Within r2SCAN meta-GGA, Hf$_5$Rh$_6$Pd (Immm) is found to have a resistivity times mean free path along worst axis of 25.9 ×10⁻¹⁶ Ω m².

Within r2SCAN+U, Ba$_2$CrTaO$_6$ (Fm-3m) is found to have an electron density of states mass of 1.8 m_e, an effective density of conduction states at 300 K of 6e+19 per cm³, a distance to the next conduction band of its spin of 0.06 eV, a hole mass of 3.1 m_e, a hole density of states mass of 4.2 m_e and an effective density of valence states at 300 K of 2.1e+20 per cm³.

Within PET-OMAD-S (machine-learned potential), a sheet of Zr$_3$TaSe$_8$ (R-3m) (1-layer slab) (remark: doubtful: it includes the strain energy of another functional's geometry) is found to have a formation energy of -1.2 eV/atom.

Sc$_3$Ni$_2$Ga$_7$ (Cmmm) was studied in r2SCAN meta-GGA, where its volume equals 17 Å³/atom.

BaMg$_2$AgGa (I4mm) was studied in r2SCAN meta-GGA, where its electrons per atom (filled shells, Ga 4p) equals 3.6 and its band centre from the Fermi level (filled shells, Ga 4p) equals -1.38 eV.

Within r2SCAN meta-GGA, La$_3$Ag$_4$Zn$_2$ (C2/m) is found to have an elastic constant (C46) of 0.6 GPa.

Within r2SCAN meta-GGA, zinc sulfide (P3m1) is found to have a gap slope with pressure of 58.8 meV/GPa, a theoretical gap slope with log volume of -4.62 eV, a theoretical least direct gap slope with log volume of -4.62 eV and a hydrostatic bulk modulus of 78.6 GPa. In experiments on ZnS (F-43m), the bulk modulus is 77.1 GPa. In experiments on ZnS (phase not stated), the pressure slope of the gap is 57 meV/GPa (direct gap).

Within r2SCAN meta-GGA, MgRh$_2$Ga (P4/mmm) is found to have an elastic constant (C11) of 282 GPa, an elastic constant (C12) of 114 GPa, an elastic constant (C13) of 105 GPa, an elastic constant (C33) of 249 GPa, an elastic constant (C44) of 95.7 GPa and an elastic constant (C66) of 97.4 GPa.

Within r2SCAN meta-GGA, EuCa3N2I2 (Pm) is found to have an energy above hull of 12 meV/atom, a cohesive energy of 3.94 eV/atom, a density of 4.92 g/cm³ and a formation energy with spin-orbit coupling of -1.364 eV/atom.

NiSi$_2$ on Si (110), with Be segregation was studied in r2SCAN meta-GGA, where its interface energy equals 0.71 J/m².

K3Y3TeS8 (R-3m) was studied in r2SCAN+rVV10, where its electron density of states mass equals 1.4 m_e, its effective density of conduction states at 300 K equals 4.1e+19 per cm³, its distance to the next conduction band equals 0.60 eV, its hole mass equals 1.2 m_e, its hole density of states mass equals 5.3 m_e and its effective density of valence states at 300 K equals 3e+20 per cm³.

Cs$_2$AuI (R3m) was studied in r2SCAN meta-GGA (remark: doubtful), where its hole mass (harmonic mean over directions) equals 3.688 m_e.

Ti$_6$N$_5$ (C2/m) was studied in r2SCAN meta-GGA, where its formation energy equals -1.9 eV/atom.

copper(II) triflate (P-1) was studied in r2SCAN+rVV10, where its vibrational free energy (50 K) equals 96 meV/atom, its vibrational free energy (100 K) equals 93 meV/atom, its vibrational free energy (200 K) equals 82 meV/atom, its vibrational free energy (298 K) equals 65 meV/atom, its vibrational free energy (600 K) equals -18 meV/atom and its vibrational free energy (1000 K) equals -178 meV/atom.

Within r2SCAN+rVV10, NbMoS$_4$ (P-6m2) is found to have a quadrupole coupling size (Mo) of 4.45 MHz and a highest NQR line (Mo) of 1.33 MHz.

BaSrAu (P3m1) was studied in r2SCAN+rVV10, where its exfoliation energy equals 31.2 meV/Å², its exfoliation energy equals 190 meV/atom, its exfoliation energy from a better stacking equals 32.0 meV/Å², its layer states at Fermi level equals 0.58 per eV per atom and its layer work function equals 2.84 eV.